Formula & Symmetry & System & Theory & Volume per atom [A^3/atom] & expt. \\
\hline
Gd$_{2}$Ni$_{2}$GeSi & P-6m2, no. 187 & - & PET-OMat-S (machine-learned potential) & 18.9 & - \\
brannerite-type ZnV$_{2}$O$_{6}$ & - & biaxial ε$_{∥}$ = +1.5%, (010) plane & PET-MAD-S 1.6 (machine-learned potential) & 11.2 & unstrained ZnV2O6 (C2): volume = 11.07 Å³/atom (diffraction) \\
CaPtO$_{3}$ & R-3, no. 148 & - & r²SCAN & 12.7 & CaPtO3 (Cmcm): volume = 11.40 Å³/atom (diffraction) \\
NH$_{4}$CuCl$_{3}$ & P-4m2, no. 115 & - & r²SCAN & 12.5 & - \\
Cs2NaIrF6 & R-3m & - & r²SCAN & 17.5 & - \\
NbV$_{2}$W$_{9}$ & Immm, no. 71 & - & HSE & 15.5 & - \\
SrMgZn$_{2}$Ge$_{2}$ & P-3m1, no. 164 & biaxial ε$_{∥}$ = -1.6%, (0001) plane & r²SCAN & 20.4 & - \\
SnSi3 & P-3m1 & - & GGA-PBEsol & 23.3 & - \\